ZnSiN2 (R-3m, #166), (0001) plane strained biaxially by -1.6%; DFT-PBEsol; a-axis lattice constant 2.773 Å; unit-cell parameter c 14.98 Å; theoretical density 6.067 g/cc; mean nearest-neighbor separation 1.967 Å; shortest Si nearest-neighbour distance 1.895 Å; d_max from Si to its first coordination shell 1.895 Å
B2 YZn (Pm-3m); DFT-PBEsol; a-axis lattice constant 3.521 Å; theoretical density 5.871 g/cc; mean nearest-neighbor separation 3.049 Å; average distance d_avg from Zn to the 8 nearest atoms 3.049 Å; vs measured: a = 3.56 Å (diffraction)
PdTe2 (P-3m1, #164), uniaxial strain ε = -1.5% along [11-20]; DFT-PBEsol; a-axis lattice constant 4.040 Å; unit-cell parameter c 5.106 Å; theoretical density 8.405 g/cc; mean nearest-neighbor separation 2.692 Å; shortest Te nearest-neighbour distance 2.692 Å; d_max from Te to its first coordination shell 2.696 Å; vs measured: unstrained PdTe2 (CdI2 type, P-3m1): a = 4.036, c = 5.128 Å, density = 8.29 g/cm³ (polycrystal)
alpha-Si3N4 (P31c, #159); DFT (LDA); a-axis lattice constant 7.738 Å; unit-cell parameter c 5.608 Å; theoretical density 3.205 g/cc; mean nearest-neighbor separation 1.724 Å; shortest Si nearest-neighbour distance 1.718 Å; d_max from Si to its first coordination shell 1.745 Å; vs measured: a = 7.748 Å (α, X-ray diffraction), density = 3.2 g/cm³ (α, ceramic, hot pressed)
GeSb2Te4 (R3m), Sn substituting for Sb (site 2 of 2), 1 in 8; r²SCAN+rVV10; a-axis lattice constant 4.234 Å; unit-cell parameter c 41.84 Å; mean distance between the dopant and its 6 nearest neighbours 3.091 Å; relative variation of the volume per atom -1.032 %
NaLiNb2O6 (R3); DFT-PBE; a-axis lattice constant 5.393 Å; unit-cell parameter c 14.00 Å; theoretical density 4.402 g/cc; mean nearest-neighbor separation 1.960 Å; shortest Li nearest-neighbour distance 2.182 Å; d_max from Li to its first coordination shell 2.277 Å
Al3Ru2 (I4/mmm, #139); DFT-PBEsol; a-axis lattice constant 3.074 Å; unit-cell parameter c 14.25 Å; theoretical density 6.983 g/cc; mean nearest-neighbor separation 2.537 Å
L12 Cu3Au; DFT-PBEsol; a-axis lattice constant 3.715 Å; theoretical density 12.55 g/cc; mean nearest-neighbor separation 2.627 Å; vs measured: a = 3.753 Å (auricupride, synthetic)
rock-salt TiC (Fm-3m), at 3 GPa; DFT-PBEsol; a-axis lattice constant 4.277 Å; theoretical density 5.083 g/cc; mean nearest-neighbor separation 2.139 Å; shortest C nearest-neighbour distance 2.139 Å; d_max from C to its first coordination shell 2.139 Å; volume change -1.088 %; vs measured: TiC (Fm-3m) at ambient pressure: a = 4.32 Å; TiC (cubic, Fm-3m) at ambient pressure: density = 4.9 g/cm³
Mo2Co2NiSi4 (P3m1), +1.5% biaxial strain in the (0001) plane; DFT-PBEsol; a-axis lattice constant 3.802 Å; unit-cell parameter c 9.817 Å; theoretical density 6.496 g/cc; mean nearest-neighbor separation 2.322 Å; shortest Si nearest-neighbour distance 2.273 Å; d_max from Si to its first coordination shell 2.774 Å
rock-salt TiN (Fm-3m), -2% uniaxial strain along [111]; DFT-PBEsol; a-axis lattice constant 4.191 Å; theoretical density 5.585 g/cc; mean nearest-neighbor separation 2.096 Å; shortest Ti nearest-neighbour distance 2.096 Å; d_max from Ti to its first coordination shell 2.096 Å; mean lateral strain ε_lat 0.530 %; vs measured: unstrained TiN (cubic, Fm-3m): a = 4.242 Å; unstrained TiN (face-centred cubic, Fm-3m): density = 5.4 g/cm³ (298 K)
antifluorite Li2Se (Fm-3m, #225); DFT-PBEsol; a-axis lattice constant 5.947 Å; theoretical density 2.933 g/cc; mean nearest-neighbor separation 2.575 Å; shortest Li nearest-neighbour distance 2.575 Å; d_max from Li to its first coordination shell 2.575 Å; vs measured: a = 6.002 Å (antifluorite), density = 2.91 g/cm³
1T-HfS2; r²SCAN+D3(BJ); a-axis lattice constant 3.629 Å; unit-cell parameter c 5.878 Å; theoretical density 6.008 g/cc; mean nearest-neighbor separation 2.540 Å; average distance d_avg from Hf to the 6 nearest atoms 2.540 Å; vs measured: a = 3.635 Å (CdI2 type), density = 6.03 g/cm³ (hexagonal, theoretical density)
ordered Cd0.5Hg0.5Te (P3m1, #156); DFT-PBEsol; a-axis lattice constant 4.603 Å; unit-cell parameter c 7.543 Å; theoretical density 6.818 g/cc; mean nearest-neighbor separation 2.820 Å
alpha-Mg3Sb2, uniaxial strain ε = +1% along [11-20]; DFT-r2SCAN; a-axis lattice constant 4.562 Å; unit-cell parameter c 7.232 Å; theoretical density 4.001 g/cc; mean nearest-neighbor separation 2.873 Å; shortest Sb nearest-neighbour distance 2.822 Å; d_max from Sb to its first coordination shell 3.138 Å; vs measured: Mg3Sb2 (trigonal A-type rare earth oxide structure, P-3m1): a = 4.56, c = 7.229 Å (powder XRD); unstrained Mg3Sb2 (P-3m1): density = 4.09 g/cm³
NiPdSi (P31m, #157); DFT-r2SCAN; a-axis lattice constant 6.074 Å; unit-cell parameter c 3.511 Å
ordered Cs0.5Rb0.5Cl (P4/mmm, #123), Se-on-Cl substitution (Se_{Cl}), 1-in-16 replacement; DFT-PBEsol; a-axis lattice constant 5.653 Å; unit-cell parameter c 4.023 Å; mean distance between the dopant and its 8 nearest neighbours 3.522 Å; relative variation of the volume per atom 1.073 %
layered CoLiO2 (R-3m, #166), under 10 GPa; DFT-PBEsol; a-axis lattice constant 2.777 Å; unit-cell parameter c 13.39 Å; theoretical density 5.450 g/cc; mean nearest-neighbor separation 1.923 Å; shortest Co nearest-neighbour distance 1.889 Å; d_max from Co to its first coordination shell 1.889 Å; vs measured: CoLiO2 (R-3m) at ambient pressure: a = 2.817, c = 14.059 Å (powder); CoLiO2 (α-NaFeO2 type, R-3m) at ambient pressure: density = 5.16 g/cm³
GaN (Cmc2_1, #36), C-on-N substitution (C_{N}), 6.25% C-doped, under -1.5% (11-20) epitaxial strain; DFT-PBEsol; a-axis lattice constant 3.232 Å; length of lattice vector b 5.430 Å; unit-cell parameter c 5.108 Å; mean distance between the dopant and its 4 nearest neighbours 1.937 Å; relative variation of the volume per atom 0.514 %
Ti (Fm-3m), at 12 GPa; DFT-PBEsol; a-axis lattice constant 3.937 Å; theoretical density 5.212 g/cc; mean nearest-neighbor separation 2.784 Å; shortest Ti nearest-neighbour distance 2.784 Å; d_max from Ti to its first coordination shell 2.784 Å; volume change -8.609 %; vs measured: Ti (fcc, Fm-3m): a = 4.116 Å (film, nanostructure, nanocrystalline, ECR plasma sputtered on NaCl, X-ray and electron diffraction); Ti (α, hexagonal close-packed, P63/mmc) at ambient pressure: density = 4.51 g/cm³ (298 K)
rocksalt NaBr, (111) plane strained biaxially by +2%; DFT-r2SCAN; a-axis lattice constant 5.980 Å; theoretical density 3.199 g/cc; mean nearest-neighbor separation 2.990 Å; shortest Na nearest-neighbour distance 2.990 Å; d_max from Na to its first coordination shell 2.990 Å; relative change in the (111) interplanar spacing -1.617 %; vs measured: unstrained NaBr (cubic, Fm-3m): a = 5.96 Å (single crystal); unstrained NaBr (rock salt, Fm-3m): density = 3.203 g/cm³ (298 K, X-ray density)
AlBNP (P3m1, #156), under 8 GPa; DFT-PBEsol; a-axis lattice constant 3.114 Å; unit-cell parameter c 5.235 Å; theoretical density 3.126 g/cc; mean nearest-neighbor separation 1.746 Å; shortest N nearest-neighbour distance 1.576 Å; d_max from N to its first coordination shell 1.576 Å
ZB InP, (111) plane strained biaxially by -0.75%; DFT-PBEsol; a-axis lattice constant 5.861 Å; theoretical density 4.810 g/cc; mean nearest-neighbor separation 2.536 Å; shortest In nearest-neighbour distance 2.536 Å; d_max from In to its first coordination shell 2.544 Å; relative change in the (111) interplanar spacing 0.461 %; vs measured: unstrained InP (F-43m): a = 5.87 Å (300 K); unstrained InP (cubic, F-43m): density = 4.79 g/cm³
cubic V3Si; DFT-PBEsol; a-axis lattice constant 4.651 Å; theoretical density 5.971 g/cc; mean nearest-neighbor separation 2.394 Å; vs measured: a = 4.719 Å (cubic, single crystal, 80 K, undeformed, 24.6 at% Si, Kossel X-ray diffraction), density = 5.74 g/cm³ (specific gravity)
AlNaSi (P4/nmm, #129); DFT-PBEsol; a-axis lattice constant 4.104 Å; unit-cell parameter c 7.294 Å; theoretical density 2.110 g/cc; mean nearest-neighbor separation 2.744 Å; shortest Al nearest-neighbour distance 2.560 Å; d_max from Al to its first coordination shell 2.560 Å; vs measured: a = 4.125, c = 7.368 Å (tetragonal anti-PbFCl type, single crystal, single-crystal X-ray diffraction)
hexagonal close-packed Zn, under 10 GPa; DFT-PBEsol; a-axis lattice constant 2.638 Å; unit-cell parameter c 4.235 Å; theoretical density 8.506 g/cc; mean nearest-neighbor separation 2.608 Å; shortest Zn nearest-neighbour distance 2.608 Å; d_max from Zn to its first coordination shell 2.638 Å; vs measured: Zn (P63/mmc) at ambient pressure: a = 2.665, c = 4.947 Å (293 K); Zn (hexagonal close-packed, P63/mmc) at ambient pressure: density = 7.14 g/cm³
Mg2Si (Fm-3m, #225), uniaxial strain ε = +1.6% along [111]; DFT-PBEsol; a-axis lattice constant 6.346 Å; theoretical density 1.994 g/cc; mean nearest-neighbor separation 2.738 Å; shortest Mg nearest-neighbour distance 2.738 Å; d_max from Mg to its first coordination shell 2.777 Å; mean lateral strain ε_lat -0.254 %; vs measured: unstrained Mg2Si (Fm-3m): a = 6.338 Å; unstrained Mg2Si (cubic, Fm-3m): density = 1.94 g/cm³ (298 K)
ordered Al0.5In0.5GaS3 (R3, #146), (0001) plane strained biaxially by -1.2%; DFT-PBEsol; a-axis lattice constant 6.150 Å; unit-cell parameter c 16.95 Å; theoretical density 4.249 g/cc; mean nearest-neighbor separation 2.397 Å; shortest In nearest-neighbour distance 2.507 Å; d_max from In to its first coordination shell 2.677 Å
BeLiP (P4/nmm, #129); DFT-PBEsol; a-axis lattice constant 3.597 Å; unit-cell parameter c 5.991 Å; theoretical density 2.010 g/cc; mean nearest-neighbor separation 2.341 Å; vs measured: a = 3.617, c = 6.032 Å (anti-PbFCl type), density = 1.98 g/cm³ (anti-PbFCl type)
rutile RuO2, (001) plane strained biaxially by +1%; DFT-PBEsol; a-axis lattice constant 4.511 Å; unit-cell parameter c 3.069 Å; theoretical density 7.078 g/cc; mean nearest-neighbor separation 1.946 Å; shortest Ru nearest-neighbour distance 1.946 Å; d_max from Ru to its first coordination shell 1.975 Å; vs measured: unstrained RuO2 (rutile, P42/mnm): density = 6.97 g/cm³; unstrained RuO2 (tetragonal, P42/mnm): a = 4.49, c = 3.11 Å
AlB2-type TiB2; DFT-PBEsol; a-axis lattice constant 3.019 Å; unit-cell parameter c 3.185 Å; theoretical density 4.589 g/cc; mean nearest-neighbor separation 1.949 Å; average distance d_avg from Ti to the 12 nearest atoms 2.361 Å; vs measured: a = 3.028, c = 3.228 Å, density = 4520 kg/m³ (hexagonal)
YAuGe (P63mc); DFT-r2SCAN; a-axis lattice constant 4.423 Å; unit-cell parameter c 7.408 Å; theoretical density 9.485 g/cc; mean nearest-neighbor separation 2.738 Å; vs measured: a = 4.406, c = 7.301 Å (single crystal, 295 K, single-crystal X-ray diffraction)